Calculated properties

## Ni$_{4}$CaGe$_{6}$ in I$\bar{4}$2m, no. 121
DFT-r2SCAN results
calculated band gap: 0.00 eV

## NiYRbCl$_{6}$ in P312, no. 149
DFT-HSE06 results
calculated band gap: 4.66 eV

## Ge$_{7}$S$_{3}$ in P$\bar{3}$, no. 147
DFT-HSE06 results
calculated band gap: 0.95 eV

## trinickel disulfide (Ni$_{3}$S$_{2}$) in P$\bar{4}$2$_{1}$m, no. 113
DFT-HSE06 results
calculated band gap: 0.00 eV
experiment: Ni3S2 (R32): band gap = 0 eV (a metal, no gap)

## SnTi$_{2}$Hf$_{2}$S$_{10}$ in C2/m, no. 12, 4 GPa
SCAN+rVV10 results
calculated band gap: 0.27 eV

## molybdenum trisulfide (MoS$_{3}$) in Pnma, no. 62, (001) in-plane biaxial strain of -1.2%
DFT-HSE06 results
calculated band gap: 1.44 eV

## Pt3Pb2Se2 in Cmcm
DFT-HSE06 results
calculated band gap: 0.00 eV

## GaRuMg in Pmmm, no. 47
HISS results
calculated band gap: 0.00 eV